Computed values

## Ir2AlGe2 [P-3m1, trigonal], element: Ge
a learned potential, harmonic, on a structure that the potential relaxed and DFT didn't results
ratio of the lowest phonon gap's upper edge to its lower (1 if there is no gap) by a learned potential: 1.27
zero-point energy by a learned potential: 31.7 meV per atom
vibrational entropy at 298 K by a learned potential: 170.0 J/(mol K)
mean frequency of Ge's vibrations by a learned potential: 171 cm⁻¹
root-mean-square displacement of Ge along one axis at 298 K by a learned potential: 0.081 Å

## Li2PdH6 [Fm-3m, cubic]
PBEsol, harmonic results
ratio of the lowest phonon gap's upper edge to its lower (1 if there is no gap) by PBEsol: 1.45
zero-point energy by PBEsol: 140.7 meV per atom
vibrational entropy at 298 K by PBEsol: 123.3 J/(mol K)
harmonic heat capacity at 298 K by PBEsol: 118.8 J/(mol K)

## CsRbPdC2 [P3m1, trigonal]
DFT-PBEsol results
mean linear thermal expansion coefficient at 300 K: 20.28 10⁻⁶/K
mean Grüneisen parameter at 300 K: 1.177
heat capacity at constant pressure at 300 K: 107.95 J/(mol K)
entropy at 298.15 K: 187.80 J/(mol K)

## zinc blende magnesium selenide (MgSe)
DFT-PBEsol results
mean linear thermal expansion coefficient at 300 K: 4.792 10⁻⁶/K
mean Grüneisen parameter at 300 K: 0.474
heat capacity at constant pressure at 300 K: 46.06 J/(mol K)
entropy at 298.15 K: 66.18 J/(mol K)
measured: MgSe (phase not stated): standard entropy = 62.8 J/(mol K) (298 K); MgSe (rock salt, Fm-3m): heat capacity = 47.98 J/(mol K) (298 K)

## body-centered cubic vanadium (V), under 3 GPa
DFT-PBEsol results
mean linear thermal expansion coefficient at 300 K: 7.480 10⁻⁶/K
mean Grüneisen parameter at 300 K: 1.493
heat capacity at constant pressure at 300 K: 24.45 J/(mol K)
entropy at 298.15 K: 29.44 J/(mol K)
measured: V (Im-3m) at ambient pressure: Grüneisen parameter = 1.29, standard entropy = 7.01 cal/(mol K) (298 K); V (bcc, Im-3m) at ambient pressure: linear thermal expansion coefficient = 8.3 10⁻⁶/K (273 to 373 K), heat capacity = 25.5 J/(mol K) (293 K)

## B20 ruthenium monosilicide (RuSi)
DFT-PBEsol results
lowest optical phonon at the zone centre (negative if imaginary): 163.4 cm⁻¹
mean linear thermal expansion coefficient at 300 K: 5.639 10⁻⁶/K
mean Grüneisen parameter at 300 K: 1.418
heat capacity at constant pressure at 300 K: 43.18 J/(mol K)
entropy at 298.15 K: 44.80 J/(mol K)

## 1T-Sc2CCl2 [P-3m1, trigonal]
r2SCAN+rVV10, harmonic results
ratio of the lowest phonon gap's upper edge to its lower (1 if there is no gap) by r2SCAN: 1
zero-point energy by r2SCAN: 52.0 meV per atom
vibrational entropy at 298 K by r2SCAN: 111.5 J/(mol K)
harmonic heat capacity at 298 K by r2SCAN: 105.5 J/(mol K)

## Th2SnH4 [I4/mcm, tetragonal]
r2SCAN, harmonic results
vibrational entropy at 298 K by r2SCAN: 150.5 J/(mol K)
lowest phonon among the waves that double the cell (negative if imaginary) by r2SCAN: 44 cm⁻¹
highest phonon at Γ without the LO shift by r2SCAN: 1239 cm⁻¹
mean phonon frequency by r2SCAN: 525 cm⁻¹
zero-point energy by r2SCAN: 97.6 meV per atom
most imaginary phonon (negative, or 0 if there is none) by r2SCAN: 0 cm⁻¹

## zirconium titanate (ZrTiO4) [I4_1/amd, tetragonal]
PET-OMAD-S (machine-learned potential) results
lowest optical phonon at the zone centre (negative if imaginary): 130.2 cm⁻¹
mean linear thermal expansion coefficient at 300 K: 3.192 10⁻⁶/K
mean Grüneisen parameter at 300 K: 0.723
heat capacity at constant pressure at 300 K: 113.16 J/(mol K)
entropy at 298.15 K: 114.30 J/(mol K)
measured: ZrTiO4 (Pbcn): linear thermal expansion coefficient = 7.5 10⁻⁶/K (300 K), heat capacity = 114 J/(mol K) (298 K), standard entropy = 116.7 J/(mol K) (298 K)

## Cu4PS [P4/mmm, tetragonal]
a learned potential, quasi-harmonic to first order, at constant pressure, on a structure that the potential relaxed and DFT didn't results
heat capacity at constant pressure at 300 K by a learned potential: 145.2 J/(mol K)

## Ca4TeS3 [Pm-3m, cubic]
PET-OMAD-S (machine-learned potential) results
mean linear thermal expansion coefficient at 300 K: 16.02 10⁻⁶/K
mean Grüneisen parameter at 300 K: 1.617
heat capacity at constant pressure at 300 K: 192.40 J/(mol K)
entropy at 298.15 K: 262.64 J/(mol K)

## Ag3Rh [Pm-3m, cubic]
DFT-PBEsol results
mean linear thermal expansion coefficient at 300 K: 13.39 10⁻⁶/K
mean Grüneisen parameter at 300 K: 2.316
heat capacity at constant pressure at 300 K: 101.04 J/(mol K)
entropy at 298.15 K: 154.16 J/(mol K)

## hcp Ru [P63/mmc], at 4.5 GPa
DFT (LDA) results
entropy at 298.15 K: 26.65 J/(mol K)
measured: Ru (P63/mmc) at ambient pressure: standard entropy = 28.5 J/(mol K) (298.15 K, evaluated compilation)

## Th2CN [R-3m, rhombohedral]
r2SCAN, quasi-harmonic to first order, at constant pressure, with the electrons' part, if any results
heat capacity at constant pressure at 300 K by r2SCAN: 92.4 J/(mol K)

## barium thiocyanate (Ba(SCN)2) [C2/c, monoclinic]
a learned potential, harmonic, on a structure that the potential relaxed and DFT didn't results
ratio of the lowest phonon gap's upper edge to its lower (1 if there is no gap) by a learned potential: 1.86
zero-point energy by a learned potential: 81.8 meV per atom
vibrational entropy at 298 K by a learned potential: 193.9 J/(mol K)

## ScAg4 [I4/m]
PET-OMAD-S (machine-learned potential) results
lowest optical phonon at the zone centre (negative if imaginary): 109.0 cm⁻¹
mean linear thermal expansion coefficient at 300 K: 14.26 10⁻⁶/K
mean Grüneisen parameter at 300 K: 2.002
heat capacity at constant pressure at 300 K: 123.10 J/(mol K)
entropy at 298.15 K: 190.00 J/(mol K)